Computed values

Formula & Space group & Case & Theory & Remark & Result & expt. \\
\hline
orthorhombic Ba5In4Te4S7 & Imm2 & - & r²SCAN+D4 & - & volume 31.9 Å³ per atom & volume 31.43 Å³/atom (293 K, diffraction) \\
defect chalcopyrite CdAl2Te4 & - & Si at the Al position, at (0, 0, 0.5) on the 2b Wyckoff position & r²SCAN+rVV10 with HSE06 band edges & - & number of unpaired electrons in the +1 charge state 0.00; number of unpaired electrons in the 0 charge state 1; number of unpaired electrons in the -1 charge state 0.00 & - \\
orthorhombic BaYAgSe2S & Cmcm & for T = 300 K & r²SCAN+rVV10 & - & median heat-carrier MFP 30 nm; thermal-conductivity-weighted median phonon group velocity 2.0 km s⁻¹; median heat-carrier lifetime 14 ps & - \\
orthorhombic Zr3SnO & Cmcm & - & DFT (r2SCAN) & - & plasma frequency ω_p 3.15 eV; rms Fermi velocity ⟨v_F²⟩^(1/2) 3.46 ×10⁵ m/s; product of electrical resistivity ρ and carrier mean free path λ 18.6 ×10⁻¹⁶ Ω m²; ω_p,min 2.39 eV; maximum plasma frequency 3.56 eV; product of resistivity and electron mean free path along the most favourable axis 15.7 ×10⁻¹⁶ Ω m² & - \\
monoclinic BaVO2(PO4) & P2_1/c & - & DFT (r2SCAN) & - & elastic stiffness C44 42.0 GPa; elastic stiffness C55 37.9 GPa; elastic stiffness C66 29.5 GPa; elastic stiffness C15 8.3 GPa; elastic stiffness C25 -0.7 GPa; elastic stiffness C35 3.3 GPa & - \\
hexagonal germanium diselenide & P6_3mc & biaxially strained by -3% in the (0001) plane & rVV10 & - & lowest Γ-point phonon frequency excluding acoustic modes (imaginary reported as negative) 23.21 cm^-1 & - \\
trigonal Rh2Al3 & P-3m1 & - & DFT (r2SCAN) & - & average DOS within approximately ±0.2 eV of the Fermi level 0.551 states/eV per atom & - \\
antimony telluride monolayer in contact with cobalt(0001) & - & - & r²SCAN+rVV10 with HSE06 band edges & this method failed a lab check: a barrier's change between two contacts, against spectra & Φ_Bn -0.35 eV; Φ_Bp 1.084 eV & - \\
orthorhombic KPSSe2 & Immm & - & DFT (PBEsol) & doubtful & directionally averaged hole effective mass (harmonic mean) 0.631 mₑ & - \\
cubic RuPtP & F-43m & - & DFT (PBEsol) & - & formation enthalpy -0.50 eV/atom & - \\
monoclinic ScSe2 & C2/m & for T = 600 K & DFT (r2SCAN) & - & median speed of heat-carrying phonons along the highest-κ direction 1.8 km s⁻¹; median lifetime of heat-carrying phonons along the direction of highest thermal conductivity 4.9 ps & - \\
Ta3Pd & Pm-3n & - & hybrid DFT (HSE06) & - & Voigt-Reuss-Hill Poisson ratio ν_VRH 0.305; aggregate compressional wave velocity V_P 4.759 km s⁻¹; v_t (polycrystal) 2.521 km s⁻¹; Debye temperature from elastic wave velocities 324.9 K & - \\
trigonal AgMnCrCl6 & P-31c & - & r²SCAN+U & - & calculated min. direct gap 1.82 eV & - \\
monoclinic LaCuTe2 & P2_1/c & (11-1) facet & r²SCAN+rVV10 & - & specific surface energy 0.47 J/m^2 & - \\
orthorhombic magnesium orthogermanate & Imma & -1% axial strain in the [001] direction & DFT (r2SCAN) & - & lowest Γ-point phonon frequency excluding acoustic modes (imaginary reported as negative) 161.1 cm^-1 & - \\
trigonal CsLiPbF6 & P312 & - & DFT (r2SCAN) & - & formation enthalpy -2.61 eV/atom & - \\
GaP0.6875As0.3125–Ga0.8125Al0.1875As heterointerface, coherently strained to (001)-oriented GaAs & - & - & HSE06 + SOC & - & conduction band step from GaP0.6875As0.3125 to Ga0.8125Al0.1875As -0.0544 eV; valence band step from Ga0.8125Al0.1875As to GaP0.6875As0.3125 -0.0681 eV; calculated band gap E_g of GaP0.6875As0.3125 1.66 eV; calculated band gap E_g of Ga0.8125Al0.1875As 1.53 eV & - \\
RbCo2Se3 & Cmcm & - & DFT (r2SCAN) & - & Co NQCC (absolute value) 33.8 MHz; highest nuclear quadrupole resonance frequency of cobalt 6.84 MHz & - \\
YAG (YAG) & - & Cr at the Al position, crystallographic site 16a located at 0, 0, 0 & DD-RSH-CAM & - & full width at half maximum of the emission band at room temperature for electron capture at charge +1 0.77 eV & - \\
trigonal Sr3Al2WO9 & P-3m1 & negative charge carriers (e⁻) & r²SCAN + SOC & - & thermopower at room temperature for a doping level of 1e+18 cm⁻³ -552 μV K⁻¹; thermopower at room temperature for a doping level of 1e+19 cm⁻³ -358 μV K⁻¹; thermopower at room temperature for a doping level of 1e+20 cm⁻³ -194 μV K⁻¹; thermopower at room temperature for a doping level of 1e+21 cm⁻³ -126 μV K⁻¹ & - \\
tetragonal Zr2TaPd & P4/mmm & - & DFT (r2SCAN) & - & volume 19.4 Å³ per atom & - \\
cubic La3CoSn & Pm-3m & biaxially strained by +1.6% in the (111) plane & hybrid DFT (HSE06) & - & lowest Γ-point phonon frequency excluding acoustic modes (imaginary reported as negative) 65.13 cm^-1 & - \\
triclinic AuGaBrI3 & P1 & freestanding sheet, layer count 2 & PET-OMat-S+D3(BJ) (machine-learned potential) & - & energy of cleavage 0.25 J/m^2 & - \\
SrRu2GeAs & I4mm & - & DFT (PBEsol) & - & volume 18.6 Å³ per atom & - \\